Calculated properties

1. Au5Sn with Zn on 10 of 20 Au sites: r2SCAN meta-GGA (remark: it fails the test of stability) ΔV/V on formation from the elements 2.71 %, formation energy -0.130 eV/atom, ΔE vs. competing phases 0.072 eV/atom
2. Fe2Pd8Pt intermetallic (Immm): r2SCAN meta-GGA distance to the convex hull 84 meV atom⁻¹, energy of cohesion 4.42 eV atom⁻¹, D(EF) 0.53 per eV per atom, band value of the electronic specific heat coefficient 13.9 mJ/(mol K²), mass per unit volume 11.62 g cm⁻³, formation energy E_f calculated with spin–orbit coupling (SOC) -0.071 eV atom⁻¹
3. Ca5Au2Cd intermetallic (I4/mcm): r2SCAN meta-GGA distance to the convex hull 0.0 meV atom⁻¹, energy of cohesion 2.89 eV atom⁻¹, D(EF) 0.66 per eV per atom, band value of the electronic specific heat coefficient 12.56 mJ/(mol K²), mass per unit volume 5.00 g cm⁻³, formation energy E_f calculated with spin–orbit coupling (SOC) -0.604 eV atom⁻¹
4. niobium iron silicide (Nb2FeSi2) (C2/m): r2SCAN meta-GGA distance to the convex hull 48 meV atom⁻¹, energy of cohesion 5.93 eV atom⁻¹, D(EF) 0.50 per eV per atom, band value of the electronic specific heat coefficient 5.95 mJ/(mol K²), mass per unit volume 6.91 g cm⁻³
5. titanium palladium telluride (TiPdTe4) (P-3m1): PBEsol+DMFT linear specific heat coefficient γ 8.478 mJ/(mol K²)
6. Nowotny–Juza lithium zinc phosphide (LiZnP): DFT (PBEsol) frequency of the lowest Γ-point optical mode (negative values denote imaginary frequencies) 236.1 1/cm, direction-averaged CLTE at 300 K 15.00 10⁻⁶/K, Grüneisen constant γ at 300 K 1.345, Cp at 300 K 66.12 J/(mol K), standard entropy at 298.15 K 73.47 J/(mol K)
7. Mo2Al3 intermetallic (I4/mmm): PBEsol+DMFT linear specific heat coefficient γ 6.330 mJ/(mol K²)
8. B2O3-P2O5-CaO glass (molar ratio 52.1:18.8:29.1): r²SCAN+rVV10 (remark: a learned potential made the glass) vibrational entropy at 300 K 1.70 k_B per atom, phonon zero-point energy 115 meV atom⁻¹
9. AuNb2Se6 (C2/m): r²SCAN+rVV10 distance to the convex hull 20 meV atom⁻¹, energy of cohesion 4.42 eV atom⁻¹, D(EF) 0.34 per eV per atom, band value of the electronic specific heat coefficient 7.20 mJ/(mol K²), mass per unit volume 6.98 g cm⁻³, formation energy E_f calculated with spin–orbit coupling (SOC) -0.698 eV atom⁻¹
10. BaHf(BO3)2 (R-3c): r2SCAN meta-GGA mean atomic volume Vat (T = 300 K) 13.13 Å^3/atom, mass density at 300 K 5.48 g cm⁻³, static bulk modulus 88 GPa, modulus of hydrostatic compression at a temperature of 0 K 85 GPa, modulus of hydrostatic compression at a temperature of 300 K 84 GPa, Cp at 300 K 165 J/(mol K); vs lab value: BaHf(BO3)2 (R3c): volume = 13.00 Å³/atom (295 K, diffraction)
11. titanium nickel boride (Ti2NiB2) (Cmmm): r2SCAN meta-GGA distance to the convex hull 24 meV atom⁻¹, energy of cohesion 6.09 eV atom⁻¹, D(EF) 0.55 per eV per atom, band value of the electronic specific heat coefficient 6.45 mJ/(mol K²), mass per unit volume 5.59 g cm⁻³
12. Co2MoSi (P4/mmm): r2SCAN meta-GGA distance to the convex hull 108 meV atom⁻¹, energy of cohesion 5.15 eV atom⁻¹, D(EF) 0.54 per eV per atom, band value of the electronic specific heat coefficient 5.08 mJ/(mol K²), mass per unit volume 8.72 g cm⁻³
13. SmMgTl intermetallic (P-62m): r2SCAN meta-GGA (remark: 4f levels left out) D(EF) 0.10 per eV per atom, band value of the electronic specific heat coefficient 0.72 mJ/(mol K²), mass per unit volume 7.98 g cm⁻³, electronic density of states N(EF) with SO coupling 0.07 per eV per atom
14. indium chromium fluoride (In2CrF4) (I4/mmm): r²SCAN+U distance to the convex hull 179 meV atom⁻¹, D(EF) 0.19 per eV per atom, band value of the electronic specific heat coefficient 3.15 mJ/(mol K²), mass per unit volume 4.87 g cm⁻³
15. CoNiCu4 intermetallic (P2/m): PBEsol+DMFT linear specific heat coefficient γ 68.22 mJ/(mol K²)
16. FePd6Au5 intermetallic (Cmmm): r2SCAN meta-GGA distance to the convex hull 6 meV atom⁻¹, energy of cohesion 3.99 eV atom⁻¹, D(EF) 0.40 per eV per atom, band value of the electronic specific heat coefficient 11.4 mJ/(mol K²), mass per unit volume 14.69 g cm⁻³, formation energy E_f calculated with spin–orbit coupling (SOC) -0.131 eV atom⁻¹
17. La3Al4Sn2 (C2/m): r2SCAN meta-GGA distance to the convex hull 0.0 meV atom⁻¹, energy of cohesion 4.28 eV atom⁻¹, D(EF) 0.34 per eV per atom, band value of the electronic specific heat coefficient 7.29 mJ/(mol K²), mass per unit volume 5.31 g cm⁻³, formation energy E_f calculated with spin–orbit coupling (SOC) -0.656 eV atom⁻¹
18. calcium niobium oxide (Ca2NbO4) (I4/mmm): PBEsol+DMFT linear specific heat coefficient γ 10.843 mJ/(mol K²)
19. calcium lutetium oxide (Ca3Lu4O9) (R3): r2SCAN meta-GGA heat capacity at constant volume (50 K) 61 J/(mol K), heat capacity at constant volume (100 K) 155 J/(mol K), heat capacity at constant volume (200 K) 275 J/(mol K), heat capacity at constant volume (298 K) 330 J/(mol K), heat capacity at constant volume (600 K) 379 J/(mol K), heat capacity at constant volume (1000 K) 392 J/(mol K)
20. hafnium tin oxide (HfSn3O8) (Pmmm): DFT (PBEsol) frequency of the lowest Γ-point optical mode (negative values denote imaginary frequencies) 67.43 1/cm, direction-averaged CLTE at 300 K 2.878 10⁻⁶/K, Grüneisen constant γ at 300 K 0.661, Cp at 300 K 227.5 J/(mol K), standard entropy at 298.15 K 229.1 J/(mol K)
21. Sc5Sn4 intermetallic (P63/mcm): r2SCAN meta-GGA distance to the convex hull 42 meV atom⁻¹, energy of cohesion 4.38 eV atom⁻¹, D(EF) 0.66 per eV per atom, band value of the electronic specific heat coefficient 13.86 mJ/(mol K²), mass per unit volume 5.60 g cm⁻³, formation energy E_f calculated with spin–orbit coupling (SOC) -0.692 eV atom⁻¹
22. La2OsPtP2O2 (P-4m2): r2SCAN meta-GGA distance to the convex hull 40 meV atom⁻¹, energy of cohesion 6.35 eV atom⁻¹, D(EF) 0.28 per eV per atom, band value of the electronic specific heat coefficient 5.20 mJ/(mol K²), mass per unit volume 8.96 g cm⁻³, formation energy E_f calculated with spin–orbit coupling (SOC) -2.078 eV atom⁻¹
23. copper rhodium chloride (Cu2RhCl6) (P-1): r²SCAN+rVV10 distance to the convex hull 45 meV atom⁻¹, energy of cohesion 3.23 eV atom⁻¹, D(EF) 0.67 per eV per atom, band value of the electronic specific heat coefficient 14.31 mJ/(mol K²), mass per unit volume 3.95 g cm⁻³
24. Te46Se29Ge15As10 glass: r²SCAN+rVV10 (remark: a learned potential made the glass) vibrational entropy at 300 K 5.46 k_B per atom, phonon zero-point energy 22.7 meV atom⁻¹